Computed values

Compound & Space group & System & Method & Remark & Result & experimental value \\
\hline
hexagonal Mn3Ga & - & W_{Ga} center, on 1 of 6 sublattice sites & DFT (LDA) & not the ground state & near-Fermi-level density of states (DOS, window half-width ≈ 0.4 eV) 1.265 states/eV per atom; spin polarisation in the vicinity of the Fermi level -11.03 %; total spin magnetic moment of the cell 51.76 Bohr magnetons; largest atomic spin magnetic moment 3.003 Bohr magnetons & - \\
Rb2WCl2F4 & #12 & - & r²SCAN+U & - & heat of formation -2.6 eV per atom & - \\
MnSiN2 & #194 & - & rMS-RPBEl & not the ground state & cell volume per atom 10 A^3/atom & MnSiN2 (Pna21): volume 10.89 Å³/atom (diffraction) \\
LaAl2 & #74 & - & DFT (r2SCAN) & - & colour parameter L* 81; a* -2; CIELAB b* (+ yellow, − blue) -1; C*ab 2 & - \\
tetradymite-type Sb2Te2Se & R-3m & - & r²SCAN+rVV10 & - & Δa/a0 in percent at a ΔV/V0 of 1% 0.16; % change in c per 1% change in cell volume 0.69 & - \\
spinel CdCr2Se4 & #227 & - & DFT (r2SCAN) & - & K0 73 GPa & bulk modulus 81 GPa (powder, 300 K, synchrotron XRD in helium) \\
Nb3FeCu & Fmmm & -0.75% biaxial strain in the (001) plane & DFT (r2SCAN) & - & maximum first-shell Nb–neighbour separation r_max 3.200 Å; out-of-plane strain normal to (001) 0.903 % & - \\
KRhPbH6 & #216 & - & DFT (r2SCAN) & - & cell volume per atom 13 A^3/atom & - \\
NiAs2O4 & P42/mbc & at 600 K & r²SCAN+U & - & cubic-to-harmonic force ratio in percent at classical thermal displacements 22; 4ph percentage of the scattering rate of heat-carrying modes 21; percentage of lattice thermal conductivity from wave-like tunnelling 16 & - \\
ScMgZr6 & #38 & - & DFT (r2SCAN) & - & abs(CQ) for Mg 4.18 MHz; highest-frequency Mg NQR line 1.24 MHz & - \\
KMnP2Se7 & P1 & - & r²SCAN+rVV10 & - & shortest P–Se bond length 2.17 Å; shortest Mn–Se bond length 2.50 Å; shortest K–Se bond length 3.43 Å & - \\
Nb2TaMo & Cmm2 & - & DFT (PBEsol) & - & K0 206 GPa & - \\